Sr2Rh (Fm-3m) by RPA@r2SCAN => formation energy per atom -0.08 eV per atom
orthorhombic La4Ru2Pd (Fdd2) by r²SCAN => formation energy per atom -0.41 eV per atom
ScZr2TiN4 (P2/m) by r²SCAN => formation energy per atom -1.98 eV per atom
orthorhombic VWO4 (Pmn21) by HSE (remark: doubtful) => formation energy per atom -2.16 eV per atom
rhombohedral Ta2Co3Ni (R-3m) by SevenNet-l3i5 (machine-learned potential) => formation energy per atom -0.27 eV per atom
Ba3Sb2 (P-3m1) by PET-OMat-S (machine-learned potential) => formation energy per atom -1.01 eV per atom [experimental value: Ba3Sb2 (phase not stated): formation enthalpy = -733 kJ/mol]
monoclinic GeV2S5 (C2) by r2SCAN+rVV10 => formation energy per atom -0.90 eV per atom
tetragonal CaYCu2 (P4/mmm) by r²SCAN => formation energy per atom -0.12 eV per atom
LiBaUSe3 (P21/m) by r2SCAN+rVV10 => formation energy per atom -1.82 eV per atom
rhombohedral La3ScO6 (R-3) by HSE => formation energy per atom -3.57 eV per atom
Hf2S3Te (P3m1) by GGA-PBEsol (remark: doubtful: it includes the strain energy of another functional's geometry) => formation energy per atom -1.49 eV per atom
CaZrTi2O7 (C2/c) by r²SCAN => formation energy per atom -3.50 eV per atom [experimental value: formation enthalpy = -3713.8 kJ/mol (zirconolite, 298.15 K, oxide melt solution calorimetry)]
C14 HfMn2 (P63/mmc) by r2SCAN+rVV10, corrected for spin-orbit coupling => formation energy per atom -0.21 eV per atom [experimental value: formation enthalpy = -61 kJ/mol (by direct synthesis calorimetry)]
La4Pt3Ag (Pmm2) by r²SCAN => formation energy per atom -1.02 eV per atom
orthorhombic Cs2LiNbTe4 (Fddd) by r2SCAN+rVV10 => formation energy per atom -0.97 eV per atom
Sc2NAs (R-3m) by HSE (remark: doubtful: it includes the strain energy of another functional's geometry) => formation energy per atom -1.60 eV per atom
rock-salt HfC (Fm-3m) by optB86b-vdW => formation energy per atom -1.03 eV per atom [experimental value: formation enthalpy = -209.7 kJ/mol (fcc)]
orthorhombic Cs5AsS4F2 (Amm2) by r2SCAN+rVV10 => formation energy per atom -1.63 eV per atom
monoclinic Y2TiSb4F30 (C2/m) by r²SCAN => formation energy per atom -3.03 eV per atom
Zr3CuN (Cmcm) by r²SCAN => formation energy per atom -0.95 eV per atom
tetragonal NbMo4Pt2Rh (P-4m2) by vdW-DF-cx (remark: doubtful: it includes the strain energy of another functional's geometry) => formation energy per atom -0.21 eV per atom
tetragonal Rb2HgGeSe4 (I-42m) by r²SCAN => formation energy per atom -0.84 eV per atom
LaBi3O6 (P6/m) by r2SCAN+rVV10 => formation energy per atom -1.93 eV per atom
Ca5Sb2Te2 (C2/m) by r²SCAN => formation energy per atom -1.39 eV per atom